First-principles data

Cr$_{2}$Co$_{4}$Ga$_{7}$ (space group R-3m) by r2SCAN meta-GGA → average volume per atom 13 A^3/atom
Ti$_{2}$Cu$_{4}$Zn (space group Immm) by r2SCAN meta-GGA → average volume per atom 13 A^3/atom
Sc3Ag2Al (space group P4/mmm) by r2SCAN meta-GGA → average volume per atom 20 A^3/atom
CsNb$_{6}$W$_{3}$Si$_{18}$N$_{36}$ (space group P-6m2) by r2SCAN meta-GGA → average volume per atom 14 A^3/atom
Fe$_{2}$AlS$_{4}$ (space group Fd-3m) by r2SCAN meta-GGA → average volume per atom 18 A^3/atom
Pr$_{3}$AlN (space group Pm-3m) by r²SCAN+rVV10 → average volume per atom 25 A^3/atom
MnPd$_{2}$PtNi$_{4}$ (space group P4/mmm) by DFT (PBEsol) → average volume per atom 12 A^3/atom
Yb3Ag2 (space group P4/mbm) by r2SCAN meta-GGA → average volume per atom 27 A^3/atom; vs experiment: volume = 28.49 Å³/atom (diffraction)
PtZnGe$_{4}$N$_{4}$ (space group P4$_{2}$/mcm) by r²SCAN+rVV10 (remark: doubtful: it relaxed to a cell whose proportions differ from the given one's by over 8%) → average volume per atom 30 A^3/atom
cerium monosilicide (space group Pnma) by optB86b-vdW → average volume per atom 23 A^3/atom; vs experiment: volume = 24.42 Å³/atom (diffraction)
W$_{2}$MoSe$_{4}$S$_{2}$ (space group P3m1) by r²SCAN+rVV10 → average volume per atom 20 A^3/atom
SrLaAgSe$_{3}$ (space group Pnma) by r²SCAN+rVV10 → average volume per atom 28 A^3/atom